Simulation summary

## Cs2Na2P2S6 in C2/m
HSE results
calculated bandgap energy: 3.44 eV

## Cd2SO in Cm
GGA-PBEsol results
remark: doubtful: the gap is so narrow that the bands may be crossed or inverted
calculated bandgap energy: 0.13 eV

## Ca3Ga3Si2SbO14 in P321, +3% biaxial strain in the (0001) plane
HSE results
calculated bandgap energy: 5.16 eV

## YAlO3 perovskite
HISS results
calculated bandgap energy: 8.39 eV

## Hf5ZrO2 (hafnium zirconium oxide) in C2
BEEF-vdW results
calculated bandgap energy: 0.00 eV

## C3H12AlN in R3m
LDA results
calculated bandgap energy: 5.08 eV

## GdGaI (gadolinium gallium iodide) in P-3m1
HSE results
calculated bandgap energy: 0.00 eV

## Y2MgPdO6 (yttrium magnesium palladium oxide) in R-3
HSE results
calculated bandgap energy: 3.70 eV

## BaAg2SnSe4 (barium silver tin selenide) in I222
HSE results
calculated bandgap energy: 0.87 eV
experiment: band gap = 1.42 eV (298 K, diffuse reflectance)

## SrMoF6 (strontium molybdenum fluoride) in P312
r²SCAN+U results
calculated bandgap energy: 1.93 eV

## Ba2ScBiN6 in P4/mmm, +1.6% uniaxial strain along [110]
HISS results
calculated bandgap energy: 0.00 eV

## Li8Bi2PdO10 in C2/m
r²SCAN results
calculated bandgap energy: 1.50 eV